Calculated properties

Task: estimate the DFT-r2SCAN result for Mg2Rh3Sn (space group Cmmm).
Answer: imaginary part of the dielectric constant due to interband transitions at 0.5 eV 24, imaginary part of the dielectric constant due to interband transitions at 0.75 eV 26, imaginary part of the dielectric constant due to interband transitions at 1 eV 26, imaginary part of the dielectric constant due to interband transitions at 1.25 eV 24, imaginary part of the dielectric constant due to interband transitions at 1.5 eV 23 and imaginary part of the dielectric constant due to interband transitions at 2 eV 18

Task: estimate the DFT-r2SCAN result for Rb2AgAuC4 (space group Pmmm) (1 + 1 superlattice).
Answer: atomic volume 26.8 Å^3/atom

Task: estimate the DFT-r2SCAN result for Cu3Ga2IrO6 (space group C2/m).
Answer: heat of formation -1.20 eV per atom

Q: What does DFT-r2SCAN give for Ca2LaN (space group P4/nmm)?
A: The heat of formation is -0.73 eV per atom.

Q: What does DFT-HSE06 give for EuAl2Te4 (space group P4/nbm)?
A: The calculated minimum direct band gap is 1.96 eV.

Q: What does DFT-r2SCAN give for La2FeCoGe2C (space group Cm)?
A: The second-order elastic constant C44 is 63.1 GPa, the second-order elastic constant C55 is 35.5 GPa, the second-order elastic constant C66 is 49.4 GPa, the second-order elastic constant C15 is -1.5 GPa, the second-order elastic constant C25 is 7.9 GPa and the second-order elastic constant C35 is -23.4 GPa.

Q: What does r2SCAN+U give for MgV2O2(PO4)2 (space group P1)?
A: The main component V_zz of the EFG tensor at Mg is 2.15 ×10²¹ V/m², the Mg-site field-gradient asymmetry parameter is 0.93, the magnitude of e²qQ/h at the Mg site is 10.4 MHz and the highest ν_NQR(Mg) is 2.77 MHz.

Task: estimate the DFT-r2SCAN result for Y3Cu2 (space group P4/mbm).
Answer: bandwidth of hyperbolic dispersion 0.00 eV and mean interband ε″ (800–2500 nm) 36

Q: What does PBEsol+DMFT give for Sr2CuNi3P4 (space group P-4m2)?
A: The calculated bandgap is 0.00 eV.

Task: estimate the DFT-r2SCAN result for BaCuO2 (space group Cmcm).
Answer: c_V(298 K) 0.369 J/g·K

Task: estimate the DFT-r2SCAN result for Cs2PdPt3O6 (space group R-3m).
Answer: electron band mass 3.10 mₑ

Q: What does r2SCAN+rVV10 shifted to the HSE06 gap give for Na2AcPuSe4 (space group P2/m)?
A: The calculated blueshift of the absorption onset from the bandgap is 0.30 eV, the photon energy hν at the 10 per micron onset of direct absorption is 2.63 eV, the α at 589 nm (direct transitions only) is 0.00 per μm and the ideal solar cell efficiency for a 0.5 μm thick absorber with direct absorption only is 12.0 %.

In the lab, PtSb (P63/mmc) shows a formation enthalpy of -105 kJ/mol (298.15 K, direct synthesis calorimetry).
Task: estimate the DFT-HSE06 result for stumpflite (PtSb).
Answer: heat of formation -0.54 eV per atom

Q: What does DFT-r2SCAN give for ZrMnGe (space group P4/nmm)?
A: The heat of formation is -0.67 eV per atom.

Task: estimate the DFT-r2SCAN result for ordered Cs0.75Na0.25O2 (space group C2/m).
Answer: heat of formation -0.79 eV per atom

Q: What does SCAN give for the (10-10) surface of KCrS2 (space group P-3m1) (12.4 Å film)?
A: The largest local magnetic moment (spin contribution) is 3.022 Bohr magnetons.

Q: What does r2SCAN+rVV10 give for hexagonal lutetium(10-10) on an orthorhombic molybdenum digermanide (100) substrate, coincidence cell 4?
A: The ideal work of separation (W_sep) is 3.54 J m-2, the shortest distance across the interface is 2.74 Å and the contact potential difference Φ(film) − Φ(substrate) is -1.24 eV.

Task: estimate the DFT-r2SCAN result for Nb3B2S (space group P63/mmc).
Answer: mean interband ε″ (800–2500 nm) 33

Q: What does DFT-PBEsol give for Ni9As8 (space group Fm-3m)?
A: The ρ is 7.07 g/cc, the formation energy with respect to competing phases is 106 meV per atom and the DOS at the Fermi level is 0.47 per eV per atom.

Q: What does DFT-HSE06 give for SrIn2I4 (space group C2/m)?
A: The calculated bandgap is 2.78 eV.

Q: What does DFT-HSE06 give for K2PtF8 (space group C2/m)?
A: The maximum absolute site-projected moment within F spheres is 0.48 Bohr magnetons and the maximum absolute site-projected moment within Pt spheres is 0.44 Bohr magnetons.

Task: estimate the r2SCAN + spin-orbit coupling result for holes in B2 CsBr.
Answer: thermoelectric power at 900 K and a carrier density of 1e+18 cm⁻³ 850 μV/K, thermoelectric power at 900 K and a carrier density of 1e+19 cm⁻³ 652 μV/K, thermoelectric power at 900 K and a carrier density of 1e+20 cm⁻³ 454 μV/K and thermoelectric power at 900 K and a carrier density of 1e+21 cm⁻³ 264 μV/K

Task: estimate the r2SCAN + spin-orbit coupling result for Mn2NiAuN (space group P4/mmm).
Answer: MCA constant 0.33 MJ/m³ and magnetic anisotropy ΔE 0.064 meV per magnetic atom

Q: What does DFT-r2SCAN give for crystalline TaAlC2 on amorphous Al2O3 with 7 O/nm² between them (remark: a learned potential made the glass)?
A: The workfunction of the detached gate metal is 5.323 eV.